First-principles data

bavsiite (BaVSi2O7) / r²SCAN+U / electron occupation of the 2p subshell per oxygen atom 5.1 / band center ε_2p − E_VBM of occupied O states -4.38 eV
BiAu3O6 (C2/m) / r2SCAN / electron effective mass at 7° from [10−1] 0.54 m₀ / m_e* along b 0.95 m₀ / electron effective mass at 28° from the normal to the ab plane 2.3 m₀
Ba2CoZnO2S2 (P3m1) / PBEsol (remark: doubtful: the gap is so narrow that the bands may be inverted) / effective mass of electrons 5.82 m₀
LaPdSn (P-62m), +4.5% uniaxial strain along [11-20], other dimensions held / LDA / density of electronic states g(E) within roughly 0.2 eV on either side of the Fermi level 0.324 states/eV per atom
orthorhombic Ca4MgSi2N6 (Fddd, No. 70), calcium-on-magnesium antisite (CaMg), in the growth that favours it most / r²SCAN with HSE06 band edges / formation energy at the VBM for charge state -1 4.23 eV / formation energy at the VBM for charge state -2 8.14 eV / formation energy at the VBM for charge state -3 12.40 eV
La2Zn3Al (Fmmm) / r2SCAN / V_zz at the Al nucleus 1.48 ×10²¹ V/m² / asymmetry parameter of the electric field gradient at Al 0.27 / abs(C_Q) for Al 5.25 MHz / highest-frequency Al NQR line 1.55 MHz
ilmenite-type zinc metagermanate / DSH / theoretical smallest valence-to-conduction band gap at the same k-point 5.955 eV
Th3P4-type La3Se4, neutral lanthanum monovacancy (VLa), La-rich / r²SCAN+rVV10 / formation energy of the unrelaxed defect 2.36 eV
orthorhombic calcium indate (Pnma, No. 62), electrons / r²SCAN+SOC / highest power factor normalised by the relaxation time at 300 K 2.2 ×10¹⁰ W/(m K² s) / highest power factor normalised by the relaxation time at 600 K 6.1 ×10¹⁰ W/(m K² s) / highest power factor normalised by the relaxation time at 900 K 11 ×10¹⁰ W/(m K² s)
Ag(001) coating on Zr-terminated CaZrO3(010) / r²SCAN+rVV10 (remark: this method failed a lab check: a work of adhesion's change between two substrates) / work of separation 0.900 J/m² / interfacial work of adhesion (bounded above by 2γ of the metal) 0.900 J/m² / Young–Dupré contact angle 108 °
tetragonal AgCuF4 (I4/mcm, No. 140) / r²SCAN+U / V_zz at the Ag nucleus 9.66 ×10²¹ V/m² / asymmetry parameter of the electric field gradient at Ag 0.00 / V_zz at the Cu nucleus -17.0 ×10²¹ V/m² / asymmetry parameter of the electric field gradient at Cu 0.05 / abs(C_Q) for Cu 90.6 MHz / highest-frequency Cu NQR line 45.3 MHz
monoclinic CaAlSiO4F (C2/c, No. 15), electrons / HSE06+SOC / thermopower S with 1e+18 carriers/cm³ at 900 K -542 μV/K / thermopower S with 1e+19 carriers/cm³ at 900 K -345 μV/K / thermopower S with 1e+20 carriers/cm³ at 900 K -162 μV/K
Ba4AgInI2 (P2/m) / r²SCAN+rVV10 / theoretical bandgap energy 0.00 eV
tetragonal CaMnIrP2 (I-4m2, No. 119) / r2SCAN / abs(C_Q) for Mn 12.2 MHz / highest-frequency Mn NQR line 3.64 MHz / V_zz at the P nucleus -6.05 ×10²¹ V/m² / asymmetry parameter of the electric field gradient at P 0.96
BaSrCuGe3 (Fmmm) / r2SCAN / V/N 25.4 Å3/atom
O-In-Ga-Zn glass (14.3 at.% In, 14.3 at.% Ga and 14.3 at.% Zn, balance O), rhenium substituting for gallium (ReGa), mean over sites / HSE06 (remark: this method missed its lab check; a learned potential made the glass; only 2 of 6 sites gave a value) / unrelaxed charge transition level from E_VBM, -1 → 0 in the -1 geometry 1.87 eV / vertical (Franck–Condon) -1 → 0 transition level below the CBM 0.82 eV
monoclinic BeSiAsP (Cc, No. 9) / evGW0 from r²SCAN / smallest direct gap from eigenvalue self-consistent GW0 2.03 eV
monoclinic Li4CrSbO6 (C2, No. 5) / r²SCAN+U / electron eff. mass (3° off the (100) normal) 0.74 m₀ / m_e* along b 0.77 m₀ / effective electron mass at 3° to the c direction 1.4 m₀
β-SeO2 (Pmc21) / r²SCAN+rVV10 and r²SCAN / second-order elastic constant C11 148 GPa / second-order elastic constant C12 13.8 GPa / second-order elastic constant C13 8.0 GPa / second-order elastic constant C22 53.1 GPa / second-order elastic constant C23 22.4 GPa / second-order elastic constant C33 30.3 GPa
monoclinic Ba3Al2Ge4 (C2/m, No. 12) / r2SCAN / second-order elastic constant C11 70.0 GPa / second-order elastic constant C12 37.9 GPa / second-order elastic constant C13 19.8 GPa / second-order elastic constant C22 98.9 GPa / second-order elastic constant C23 13.6 GPa / second-order elastic constant C33 110 GPa
monoclinic C13H17FO2 (C2, No. 5) / r²SCAN+rVV10 / energy above the hull (EAH) 185 meV atom⁻¹ / cohesive energy 4.68 eV atom⁻¹ / volumetric mass density 1.28 g/cm3
cubic K2LiVF6 (Fm-3m, No. 225) / r²SCAN+U / total magnetic moment per atom 0.20 μB per atom
tetragonal Ba2La4As3N2 (I4/mmm, No. 139) / r²SCAN+rVV10 / enthalpy of formation -1.50 eV atom⁻¹
tetragonal Ni3Pd5 (P4/mmm, No. 123) / r2SCAN / theoretical bandgap energy 0.00 eV
tetragonal Mg2HgCdS4 (I-42m, No. 121) / HSE06 / total magnetic moment per atom 0.00 μB per atom
KNbS4 (C2/c) / r²SCAN+rVV10 shifted to the HSE06 gap / refractive index n at 19° from [100] (λ = 589 nm) 2.58 / refractive index along the b axis at 589 nm 2.71 / index of refraction at 589 nm for light polarized 16° from the c-axis 3.40
Tl2Sr2NpO6 (C2/m) / r2SCAN / shortest Np–O bond length 2.05 angstrom / shortest Sr–O bond length 2.51 angstrom / shortest Tl–O bond length 2.69 angstrom
tetragonal La2YAlO (P4/mmm, No. 123) / r2SCAN / interband ε_2 at 3 eV 8.9 / interband ε_2 at 5 eV 5.5
orthorhombic Hg3CdSe4 (Pmn21, No. 31) / r²SCAN+rVV10 / ratio of bulk modulus to shear modulus 4.20 / longitudinal sound velocity 3.06 km s⁻¹ / S-wave velocity V_S 1.30 km s⁻¹ / Debye velocity 1.47 km s⁻¹ / Debye temperature 142 K / κ_ph,min 0.33 W/(m·K)
orthorhombic Co5Ir (Amm2, No. 38) / r2SCAN / total magnetic moment per atom 1.61 μB per atom
LaRu2AsSi (I4mm) / r2SCAN / volumetric mass density 8.106 g/cm3 / mean nearest-neighbour distance 2.565 angstrom / unit-cell edge length a 4.223 angstrom / c-axis lattice parameter 10.20 angstrom / average distance from Ru to its 4 nearest neighbors 2.408 angstrom
monoclinic gadolinium calcium oxyborate (Cm, No. 8) / AM05 / V/N 12.5 Å3/atom; vs experimental value: volume 12.49 Å³/atom (diffraction)